DFT results

GaPO4 in I-4; PBE; lattice parameter a 4.999 Å; unit-cell parameter c 7.492 Å; crystallographic density D_x 2.921 g/cc; average nearest-neighbor distance 1.597 Å; shortest interatomic distance d_min 1.547 Å [experimental value: GaPO4 (trigonal, P3121): density 3.567 g/cm³]
tin(IV) fluoride in I4/mmm, tetragonal; PBE+D3(BJ); lattice parameter a 4.135 Å; unit-cell parameter c 8.104 Å; crystallographic density D_x 4.667 g/cc; average nearest-neighbor distance 1.970 Å [experimental value: a = 4.048, c = 7.93 Å (SnF4 type), density 4.78 g/cm³ (tetragonal, 298 K)]
rock-salt TaC in Fm-3m, at 15 GPa; PBEsol; lattice parameter a 4.381 Å; crystallographic density D_x 15.24 g/cc; average nearest-neighbor distance 2.191 Å; shortest Ta–X distance (X in the first shell) 2.191 Å; d_max from Ta to its first coordination shell 2.191 Å; ΔV/V_0 -3.931 % [experimental value: TaC (Fm-3m) at ambient pressure: density 14.1 g/cm³; TaC (cubic, Fm-3m) at ambient pressure: a = 4.454 Å]
Pb2SSe in R-3m; PBE; lattice parameter a 4.316 Å; unit-cell parameter c 21.14 Å; crystallographic density D_x 7.675 g/cc; average nearest-neighbor distance 3.033 Å; shortest Pb–X distance (X in the first shell) 3.014 Å; d_max from Pb to its first coordination shell 3.091 Å
SnGe7 in Cm, monoclinic, substitutional arsenic on the tin site, 1 in every 4 substituted; PBEsol; lattice parameter a 15.11 Å; unit-cell parameter b 4.074 Å; unit-cell parameter c 7.100 Å; average nearest-neighbor distance at the 4-coordinate dopant site 2.521 Å; atomic volume change ΔΩ/Ω_0 -1.025 %
Ti2GaC MAX phase; PBEsol; lattice parameter a 3.044 Å; unit-cell parameter c 13.30 Å; crystallographic density D_x 5.522 g/cc; average nearest-neighbor distance 2.271 Å [experimental value: a = 3.07, c = 13.52 Å (MAX phase)]
α-germanium; PBEsol; lattice parameter a 5.672 Å; crystallographic density D_x 5.289 g/cc; average nearest-neighbor distance 2.456 Å; avg. distance from Ge to its 4 NNs 2.456 Å [experimental value: a = 5.657 Å (300 K), density 5.3267 g/cm³ (diamond, 300 K)]
Mo2S3Se in C2/m, monoclinic; r²SCAN+D3(BJ); lattice parameter a 25.66 Å; unit-cell parameter b 3.201 Å; unit-cell parameter c 5.541 Å; crystallographic density D_x 5.476 g/cc; average nearest-neighbor distance 2.419 Å; conventional unit cell angle β 102.0 deg
Ga3AlAs4 in Cm, monoclinic; PBE; lattice parameter a 15.10 Å; unit-cell parameter b 4.064 Å; unit-cell parameter c 7.037 Å
ZnTe in F-43m, at 0.5 GPa; PBEsol; lattice parameter a 6.047 Å; crystallographic density D_x 5.797 g/cc; average nearest-neighbor distance 2.618 Å; shortest Zn–X distance (X in the first shell) 2.618 Å; d_max from Zn to its first coordination shell 2.618 Å; ΔV/V_0 -0.868 % [experimental value: ZnTe (F-43m) at ambient pressure: density 5.636 g/cm³ (300 K); ZnTe (zincblende, F-43m) at ambient pressure: a = 6.09 Å (300 K)]
MgZnO2 in R-3m, rhombohedral; PBEsol; lattice parameter a 3.006 Å; unit-cell parameter c 14.62 Å; crystallographic density D_x 5.300 g/cc; average nearest-neighbor distance 2.111 Å
TiMo3N4 in P-3m1, trigonal, (0001) plane strained biaxially by -1%; LDA; lattice parameter a 2.783 Å; unit-cell parameter c 11.15 Å; crystallographic density D_x 8.696 g/cc; average nearest-neighbor distance 2.115 Å; shortest Ti–X distance (X in the first shell) 2.135 Å; d_max from Ti to its first coordination shell 2.135 Å
RuIrCuAl in P4mm; PBEsol; lattice parameter a 2.853 Å; unit-cell parameter c 6.380 Å; crystallographic density D_x 12.27 g/cc; average nearest-neighbor distance 2.526 Å
Ga2CO in R3m, rhombohedral, substitutional nitrogen on the oxygen site, 1 in every 7 substituted; PBEsol; lattice parameter a 3.271 Å; unit-cell parameter c 15.86 Å; average nearest-neighbor distance at the 4-coordinate dopant site 1.977 Å; atomic volume change ΔΩ/Ω_0 -0.729 %
HfZrC2 in R-3m; PBE; lattice parameter a 3.309 Å; unit-cell parameter c 16.21 Å; crystallographic density D_x 9.519 g/cc; average nearest-neighbor distance 2.336 Å
NaCl-type cesium hydride; PBEsol; lattice parameter a 6.260 Å; crystallographic density D_x 3.627 g/cc; average nearest-neighbor distance 3.130 Å [experimental value: a = 6.389 Å (rock-salt), density 3.42 g/cm³ (rock salt, direct determination)]
GeSi3 in P3m1, trigonal, (0001) plane strained biaxially by -2%; r2SCAN; lattice parameter a 3.788 Å; unit-cell parameter c 6.432 Å; crystallographic density D_x 3.259 g/cc; average nearest-neighbor distance 2.341 Å; shortest Ge–X distance (X in the first shell) 2.351 Å; d_max from Ge to its first coordination shell 2.405 Å
Ba2TiSnO6 in P4/mmm, +1.5% uniaxial strain along [110]; r2SCAN; lattice parameter a 4.100 Å; unit-cell parameter c 8.081 Å; crystallographic density D_x 6.569 g/cc; average nearest-neighbor distance 2.177 Å; shortest Ti–X distance (X in the first shell) 1.949 Å; d_max from Ti to its first coordination shell 2.050 Å
magnesium germanium nitride in R-3m, rhombohedral; PBEsol; lattice parameter a 2.964 Å; unit-cell parameter c 14.91 Å; crystallographic density D_x 5.487 g/cc; average nearest-neighbor distance 2.079 Å [experimental value: MgGeN2 (Pna21): density 4.41 g/cm³ (X-ray density, X-ray powder diffraction)]
TaSiC2 in P-4m2, tetragonal; PBEsol; lattice parameter a 3.204 Å; unit-cell parameter c 4.762 Å; crystallographic density D_x 7.915 g/cc; average nearest-neighbor distance 1.962 Å
CsCl-type RhIn in Pm-3m, cubic; PBEsol; lattice parameter a 3.189 Å; crystallographic density D_x 11.15 g/cc; average nearest-neighbor distance 2.762 Å [experimental value: a = 3.2 Å (CsCl type (B2))]
rutile ZnF2 in P42/mnm, +1% biaxial strain in the (001) plane; PBEsol; lattice parameter a 4.768 Å; unit-cell parameter c 3.109 Å; crystallographic density D_x 4.856 g/cc; average nearest-neighbor distance 2.041 Å; shortest F–X distance (X in the first shell) 2.041 Å; d_max from F to its first coordination shell 2.049 Å [experimental value: unstrained ZnF2 (rutile, P42/mnm): a = 4.703, c = 3.134 Å, density 4.96 g/cm³ (X-ray)]
L12 Pt3Sn; PBEsol; lattice parameter a 4.007 Å; crystallographic density D_x 18.18 g/cc; average nearest-neighbor distance 2.833 Å; shortest Sn–X distance (X in the first shell) 2.833 Å; d_max from Sn to its first coordination shell 2.833 Å [experimental value: a = 3.998 Å (Cu3Au type (L1_2), from Sn-rich two-phase alloys, X-ray diffraction)]
Cs2PdC2 in P-3m1; PBEsol; lattice parameter a 5.588 Å; unit-cell parameter c 5.245 Å; crystallographic density D_x 4.640 g/cc; average nearest-neighbor distance 2.215 Å; avg. distance from Cs to its 12 NNs 3.631 Å [experimental value: a = 5.624 Å (X-ray powder diffraction)]
GeC in R-3m, -1.2% biaxial strain in the (0001) plane; PBEsol; lattice parameter a 3.182 Å; unit-cell parameter c 16.41 Å; crystallographic density D_x 5.862 g/cc; average nearest-neighbor distance 1.768 Å; shortest Ge–X distance (X in the first shell) 1.977 Å; d_max from Ge to its first coordination shell 1.977 Å
hcp zinc in P6_3/mmc, hexagonal, (0001) plane strained biaxially by +2.4%; PBEsol; lattice parameter a 2.697 Å; unit-cell parameter c 4.531 Å; crystallographic density D_x 7.607 g/cc; average nearest-neighbor distance 2.697 Å; shortest Zn–X distance (X in the first shell) 2.697 Å; d_max from Zn to its first coordination shell 2.749 Å [experimental value: unstrained Zn (hcp, P63/mmc): a = 2.665, c = 4.947 Å (298 K); unstrained Zn (hexagonal close-packed, P63/mmc): density 7.14 g/cm³]
Bi2RuFeO6 in R3, rhombohedral; PBE (remark: not the ground state); lattice parameter a 5.663 Å; unit-cell parameter c 13.86 Å; crystallographic density D_x 8.683 g/cc; average nearest-neighbor distance 2.085 Å; shortest Fe–X distance (X in the first shell) 1.980 Å; d_max from Fe to its first coordination shell 2.185 Å
calcium hexaboride in Pm-3m, cubic, substitutional strontium on the calcium site, 1 in every 8 substituted; PBE; lattice parameter a 4.154 Å; average nearest-neighbor distance at the 24-coordinate dopant site 3.062 Å; atomic volume change ΔΩ/Ω_0 0.461 %
rock-salt ZnO in Fm-3m; PBEsol; lattice parameter a 4.274 Å; crystallographic density D_x 6.923 g/cc; average nearest-neighbor distance 2.137 Å [experimental value: a = 4.28 Å (rock-salt (NaCl), metastable, retained after pressure release, energy-dispersive X-ray diffraction), density 6.91 g/cm³ (rock salt)]
Föppl-structure lithium peroxide, (11-20) plane strained biaxially by -3%; PBEsol; lattice parameter a 3.066 Å; unit-cell parameter c 7.332 Å; crystallographic density D_x 2.499 g/cc; average nearest-neighbor distance 1.755 Å; shortest Li–X distance (X in the first shell) 1.929 Å; d_max from Li to its first coordination shell 2.107 Å [experimental value: unstrained LiO (P63/mmc): density 2.31 g/cm³; unstrained LiO (P63/mmc): a = 3.183, c = 7.726 Å (diffraction)]
NiH in Fm-3m; PBEsol; lattice parameter a 3.670 Å; crystallographic density D_x 8.020 g/cc; average nearest-neighbor distance 1.835 Å [experimental value: a = 3.725 Å (β, fcc)]
lithium antimonide in Fm-3m, cubic; r2SCAN; lattice parameter a 6.532 Å; crystallographic density D_x 3.398 g/cc; average nearest-neighbor distance 2.828 Å; shortest Li–X distance (X in the first shell) 2.828 Å; d_max from Li to its first coordination shell 2.828 Å [experimental value: a = 6.56 Å (β, cubic), density 3.29 g/cm³ (β)]